r²SCAN predicts that MgCo6Si6 [P6/mmm] has a net magnetic moment of 0.00 μB/atom.
N12 predicts that Fe2PdNi5 [Pbam] (under biaxial strain of +1% in the (001) plane, other dimensions fixed) has a net magnetic moment of 1.12 μB/atom.
r2SCAN+rVV10 gives Li3LaAs2 [P-3m1] a net magnetic moment of 0.00 μB/atom.
r²SCAN gives Y2NiIr4P3 [P-4m2] a net magnetic moment of 0.00 μB/atom.
r²SCAN gives Fe3NiRh12 [P4/mmm] a net magnetic moment of 0.43 μB/atom.
r²SCAN predicts that Gd3WO6(BO3) [P6_3] has a net magnetic moment of 0.50 μB/atom.
r²SCAN predicts that AlTaO4 [P-42_1m] has a net magnetic moment of 0.00 μB/atom.
r2SCAN+U predicts that LaCoB3O7 [Cmme] has a net magnetic moment of 0.00 μB/atom.
r2SCAN+rVV10 gives Sr2Ca3As3 [P6_3/mcm] a net magnetic moment of 0.12 μB/atom.
r²SCAN gives Mn2CoSn [Imm2] a net magnetic moment of 0.00 μB/atom. In experiments on Mn2CoSn (F-43m), the saturation moment per atom is 0.745 μB (polycrystal, 5 K, SQUID).
HSE06 predicts that ordered Co2Si0.75Ge0.25 [Pm] (remark: doubtful: the cells may be in different spin or electronic states, so their differences needn't come from the stated change) has a net magnetic moment of 0.70 μB/atom.
r²SCAN predicts that LiNO3 [R-3c] has a net magnetic moment of 0.00 μB/atom.
PBEsol predicts that the (11-20) surface of PdNi [P3m1] (4.0 Å film) has a net magnetic moment of 0.58 μB/atom.
r²SCAN gives Ag3PdF8 [R-3m] a net magnetic moment of 0.08 μB/atom.
r²SCAN predicts that Ca5Al2Si2N8 [Pbcn] has a net magnetic moment of 0.00 μB/atom.
HSE03 predicts that C2CuN2Se2 [C2/m] (under an applied pressure of 1 GPa) (remark: doubtful) has a net magnetic moment of 0.14 μB/atom.
r²SCAN predicts that CaGd2S2F4 [I4/mmm] has a net magnetic moment of 0.00 μB/atom.
r2SCAN+U predicts that CuIrF6 [P-1] has a net magnetic moment of 0.25 μB/atom.
r2SCAN+U gives K2Mn3V2O8(OH)2 [C2/m] a net magnetic moment of 0.00 μB/atom.
r²SCAN predicts that Sr2CuN2 [I4/mmm] (remark: the magnetic order is undecided) has a net magnetic moment of 0.00 μB/atom.
r²SCAN gives MgTi2N3 [P-3m1] a net magnetic moment of 0.00 μB/atom.
PBEsol predicts that Ti5Cu6Al [Immm] has a net magnetic moment of 0.30 μB/atom.
PBEsol gives CeScSb [I4/mmm] a net magnetic moment of 0.60 μB/atom.
r2SCANh gives Ag15ZnSiP15N32 [P1] a net magnetic moment of 0.00 μB/atom.
r2SCAN+U predicts that elpasolite K2NaCrF6 has a net magnetic moment of 0.30 μB/atom.
AM05 gives Fe2RuCd3 [P4/mmm] a net magnetic moment of 0.96 μB/atom.
r2SCAN+rVV10 predicts that mohite (Cu2SnS3) has a net magnetic moment of 0.00 μB/atom.
r²SCAN gives NiPtO2 [R-3m] a net magnetic moment of 0.26 μB/atom.
r²SCAN gives NiO [Pm-3m] (remark: not the ground state) a net magnetic moment of 1.00 μB/atom.
r²SCAN predicts that Hf3N4 [Pnma] has a net magnetic moment of 0.00 μB/atom.
r²SCAN gives Sc2Co3 [Immm] a net magnetic moment of 0.00 μB/atom.
r2SCAN+rVV10 predicts that Ba2AuP [Pmc21] has a net magnetic moment of 0.00 μB/atom.